Simulation summary

tetragonal chromium(II) hydride (I4/mmm, tetragonal) by r²SCAN -> mean on site force constant (Cr) 143 N/m, mean on site force constant (H) 65 N/m
hexagonal samarium sesquioxide (P-3m1, trigonal) by r²SCAN -> shear modulus 50 GPa, Young's modulus 135 GPa [observed: Sm2O3 (C2/m): shear modulus = 54.8 GPa (polycrystal, room-temperature moduli extrapolated linearly to zero porosity); Sm2O3 (phase not stated): Young's modulus = 183 GPa (293 K)]
orthorhombic CdHg3Te4 (Amm2, orthorhombic), +5.4% shear, axes [001] and [100] by Stillinger-Weber (force field) -> lowest optical phonon at the zone centre (negative if imaginary) 39.41 cm⁻¹
orthorhombic Y6Fe2Ga (Immm, orthorhombic) by r²SCAN -> shear modulus 29.3 GPa, Young's modulus 74.5 GPa, Poisson ratio 0.27, density 5.17 g/cm³, hydrostatic bulk modulus 54.2 GPa, universal anisotropy index 0.24